Calculated properties

In the lab, unstrained Sn4SSe3 (alloy, Pnma) shows a band gap of 0.94 eV (300 K).
Q: What does hybrid DFT (HSE06) give for Sn4SSe3 (C2/m, monoclinic) (-2.4% uniaxial strain along [001])?
A: The calculated band gap Eg is 0.00 eV.

Q: What does hybrid DFT (HSE06) give for Cu2MnSiSSe3 (Cm, monoclinic) (on the lattice of Cu2CdSiSSe3)?
A: The calculated band gap Eg is 1.91 eV.

Task: estimate the rev-vdW-DF2 result for NbV2C (Cmcm, orthorhombic).
Answer: calculated band gap Eg 0.00 eV

Task: estimate the hybrid DFT (HSE06) result for Ga2BAs3 (P3m1, trigonal).
Answer: calculated band gap Eg 0.84 eV

Task: estimate the GW (G0W0@r2SCAN) result for CsHgF2 (P4/mmm).
Answer: calculated band gap Eg 4.52 eV

Task: estimate the DFT-LDA result for BaPbTe2 (R-3m, rhombohedral) (on the lattice of BaCaTe2).
Answer: calculated band gap Eg 1.49 eV

Task: estimate the DFT (r2SCAN) result for Na4RuH6 (R-3c, rhombohedral).
Answer: calculated band gap Eg 2.40 eV

Task: estimate the hybrid DFT (HSE06) result for In3AlN4 (P-43m, cubic) (+2% biaxial strain in the (001) plane, other dimensions held).
Answer: calculated band gap Eg 1.33 eV

Q: What does DSH give for C5H10CdN4O4S2 (P2_12_12_1, orthorhombic) (at 2 GPa)?
A: The calculated band gap Eg is 6.77 eV.

Q: What does hybrid DFT (HSE06) give for GdI2Br (C2/m, monoclinic)?
A: The calculated band gap Eg is 3.64 eV.

Task: estimate the HISS result for Ti2Fe2Ir2SnAl (P-4m2, tetragonal) (-3% uniaxial strain along [110], other dimensions held).
Answer: calculated band gap Eg 0.00 eV

Q: What does r2SCAN+U give for KBe3NiF9 (P-6c2, hexagonal)?
A: The calculated band gap Eg is 5.72 eV.

Q: What does hybrid DFT (HSE06) give for SrCoO3 (Cmc2_1, orthorhombic)?
A: The calculated band gap Eg is 0.00 eV.

Task: estimate the r2SCAN+rVV10 result for a sheet of BiSb3Se4Te2 (Cm, monoclinic) (2 layers).
Answer: calculated band gap Eg 0.84 eV

When Sr2CaWO6 (double perovskite, P21/c) is measured, the band gap is 3.51 eV (powder, optical gap quoted from earlier work).
Task: estimate the hybrid DFT (HSE06) result for tetragonal Sr2CaWO6.
Answer: calculated band gap Eg 4.55 eV

Task: estimate the hybrid DFT (HSE06) result for LaY2NC2 (P-3m1, trigonal) (+2% biaxial strain in the (0001) plane, other dimensions held).
Answer: calculated band gap Eg 0.00 eV

Q: What does r2SCANh give for AgZnF5 (C2/c, monoclinic)?
A: The calculated band gap Eg is 1.84 eV.

Task: estimate the hybrid DFT (HSE06) result for Pb2Cd2SSe3 (R3m, rhombohedral) (on the lattice of Sn2Cd2SSe3).
Answer: calculated band gap Eg 0.86 eV

Q: What does hybrid DFT (HSE06) give for a (010)-oriented SnZnO2 surface (Pm, monoclinic) (11.9 Å film)?
A: The calculated band gap Eg is 1.85 eV.

Q: What does hybrid DFT (HSE06) give for MnSnGeO6 (P4_2nm, tetragonal)?
A: The calculated band gap Eg is 2.35 eV.

Task: estimate the hybrid DFT (HSE06) result for CsIrAs2Se6 (C2/m, monoclinic).
Answer: calculated band gap Eg 1.14 eV

Task: estimate the TASK result for CuC2N3 (Cmcm, orthorhombic).
Answer: calculated band gap Eg 2.90 eV

Task: estimate the r2SCAN+U result for CsTl2FeF6 (P2_1/c, monoclinic).
Answer: calculated band gap Eg 3.40 eV

Task: estimate the hybrid DFT (HSE06) result for Rb3TbHo2Se6 (C2/m, monoclinic) (remark: 4f levels left out).
Answer: calculated band gap Eg 2.71 eV

Task: estimate the DD-r2SCANH result for LuAl2Ga2N5 (R3m).
Answer: calculated band gap Eg 3.93 eV

In experiments on Tb4GaSbS9 (Aea2), the band gap is 2.44 eV (orthorhombic).
Q: What does PBE0 give for Tb4GaSbS9 (Aea2, orthorhombic) (remark: 4f levels left out)?
A: The calculated band gap Eg is 3.82 eV.

Task: estimate the DFT-LDA result for CoCu2 (P-3m1) (+3% biaxial strain in the (0001) plane, other dimensions held).
Answer: calculated band gap Eg 0.00 eV

Q: What does hybrid DFT (HSE06) give for Rb2KYBr6 (P2_1/c, monoclinic)?
A: The calculated band gap Eg is 5.84 eV.

Q: What does hybrid DFT (HSE06) give for CdZn4Te4Se (Imm2, orthorhombic)?
A: The calculated band gap Eg is 2.03 eV.

Q: What does DFT (r2SCAN) give for G-phase MnAl12 (+1.5% uniaxial strain along [111], other dimensions held)?
A: The calculated band gap Eg is 0.00 eV.

Task: estimate the mTASK result for Mg2ZrTiO6 (R3).
Answer: calculated band gap Eg 4.87 eV

Q: What does r2SCAN+rVV10, corrected for spin-orbit coupling give for TlBiTe2 (R-3m, rhombohedral)?
A: The calculated band gap Eg is 0.00 eV.